{"formula": "V5MoFe2", "sg": "I4/mmm, tetragonal", "case": "W-for-Mo substitution, 1 in 4", "xc": "MS-PBEl", "electronic DOS in a window of about ±0.4 eV centered on the Fermi energy [states/eV per atom]": 0.636}
{"formula": "Sn2IF3", "sg": "Cmcm", "case": "(172) surface, ending in Sn0.5I0.5 (out of Sn2IF3) over Sn1.5I0.5F3 (out of Sn2IF3) and Sn2IF3", "xc": "r²SCAN", "direction-averaged surface stress (tensile positive) [N/m]": 0.0}
{"formula": "Ti3O", "sg": "P-31c, trigonal", "xc": "r²SCAN", "relative volume increase due to zero-point motion [% of volume]": 0.59, "volume V at T = 300 K [Å³/atom]": 13.63, "density at 300 K [g/cm3]": 4.86, "static bulk modulus B_0 [GPa]": 165, "inverse compressibility at 0 K [GPa]": 162, "inverse compressibility at 300 K [GPa]": 160, "experiment": "volume 13.72 Å³/atom (diffraction)"}
{"formula": "Zr3Rh4Ge2Si2", "sg": "Immm, orthorhombic", "xc": "r²SCAN", "density of states at the Fermi level [per eV per atom]": 0.48}